DFT results

Task: estimate the r²SCAN+rVV10 result for Cs$_4$O$_3$S$_4$V$_2$ (Pnma).
Answer: E$_{form}$ -1.90 eV atom⁻¹

Task: estimate the MACE-MPA-0 (machine-learned potential) result for Ca$_3$NP (P6$_3$/mmc).
Answer: E$_{form}$ -0.87 eV atom⁻¹

Q: What does r²SCAN give for MnO$_2$SSeSr$_2$Zn (P3m1) (periodic 1/1 multilayer)?
A: The E$_{form}$ is -2.09 eV atom⁻¹.

Q: What does r²SCAN+U give for FeO$_3$S (R$\bar{3}$)?
A: The E$_{form}$ is -1.44 eV atom⁻¹.

Task: estimate the GGA-PBE result for K$_4$Nb$_6$O$_{17}$ (Pna2$_1$).
Answer: E$_{form}$ -2.59 eV atom⁻¹

Q: What does r²SCAN give for LaCoZn (C2/m)?
A: The E$_{form}$ is -0.17 eV atom⁻¹.

Task: estimate the r²SCAN+U result for LiMgO$_6$SbTi (R3).
Answer: E$_{form}$ -2.57 eV atom⁻¹

Q: What does r²SCAN give for IrMgMoRu (F$\bar{4}$3m)?
A: The E$_{form}$ is -0.14 eV atom⁻¹.

Q: What does r²SCAN give for GdAl (Cmcm)?
A: The E$_{form}$ is -0.44 eV atom⁻¹.

In the lab, Al3Hf (I4/mmm) shows a formation enthalpy of -148 kJ/mol (powder, 300 K, high-temperature direct drop calorimetry).
Q: What does r²SCAN give for D023 Al$_3$Hf (I4/mmm)?
A: The E$_{form}$ is -0.44 eV atom⁻¹.

Task: estimate the GGA-PBEsol result for cubic Laves phase Ir$_2$Zr.
Answer: E$_{form}$ -0.69 eV atom⁻¹

Task: estimate the r²SCAN result for CuIr$_2$Ni$_2$ (P$\bar{1}$).
Answer: E$_{form}$ 0.04 eV atom⁻¹

Q: What does MACE-MPA-0 (machine-learned potential) give for IrMo$_2$Rh (P4/mmm)?
A: The E$_{form}$ is -0.23 eV atom⁻¹.

Q: What does r²SCAN+U give for CoCrO$_4$ (Cmcm)?
A: The E$_{form}$ is -1.59 eV atom⁻¹.

Q: What does AM05 give for AlGeY (Cmcm)?
A: The E$_{form}$ is -0.52 eV atom⁻¹.

Q: What does r²SCAN+rVV10 give for Br$_6$CsK$_2$Na$_3$ (C2/m)?
A: The E$_{form}$ is -1.86 eV atom⁻¹.

Q: What does r²SCAN+rVV10 give for Rb2HfAs2S6 (P-3)?
A: The E$_{form}$ is -1.08 eV atom⁻¹.

Q: What does HSE give for CGe$_4$Si$_3$ (P3m1)?
A: The E$_{form}$ is 0.36 eV atom⁻¹.

Task: estimate the RPA@r²SCAN result for RuCuO3 (Pmmm).
Answer: E$_{form}$ -0.69 eV atom⁻¹

Q: What does MACE-MPA-0 (machine-learned potential) give for MoSi$_4$V$_2$W (Pmm2)?
A: The E$_{form}$ is -0.21 eV atom⁻¹.

Task: estimate the r²SCAN+rVV10 result for Na$_8$O$_6$Pa (R$\bar{3}$).
Answer: E$_{form}$ -2.00 eV atom⁻¹

Q: What does r²SCAN+rVV10 give for C$_{17}$H$_9$F$_4$N (P$\bar{1}$)?
A: The E$_{form}$ is -0.24 eV atom⁻¹.

Task: estimate the r²SCAN result for Hg3(AsO4)Br (P213).
Answer: E$_{form}$ -0.82 eV atom⁻¹

Task: estimate the r²SCAN result for inverse spinel Ga$_2$MgO$_4$ (Imma).
Answer: E$_{form}$ -2.39 eV atom⁻¹

Q: What does r²SCAN+rVV10 give for Mg$_2$Se$_5$Ti$_2$ (P2$_1$/m)?
A: The E$_{form}$ is -1.33 eV atom⁻¹.

When FeO4V (P-1) is measured, the formation enthalpy is -2.0072 eV/atom (298 K).
Task: estimate the r²SCAN+U result for FeO$_4$V-II.
Answer: E$_{form}$ -2.07 eV atom⁻¹

Task: estimate the r²SCAN result for MnMo$_6$NbS$_{16}$ (P$\bar{6}$m2).
Answer: E$_{form}$ -0.91 eV atom⁻¹

Task: estimate the r²SCAN result for GeMn$_2$Pt (P4/mmm).
Answer: E$_{form}$ -0.38 eV atom⁻¹

Q: What does optB86b-vdW give for P$_2$S$_{32}$Se$_{31}$Si$_{31}$ (P1)?
A: The E$_{form}$ is -0.49 eV atom⁻¹.

Q: What does r²SCAN give for KRbHgTe (F-43m)?
A: The E$_{form}$ is -0.91 eV atom⁻¹.

Task: estimate the HSE result for AgCoIrNi (Pmm2).
Answer: E$_{form}$ 0.13 eV atom⁻¹

Q: What does r²SCAN give for GaZr4N3 (P63/mmc)?
A: The E$_{form}$ is -1.61 eV atom⁻¹.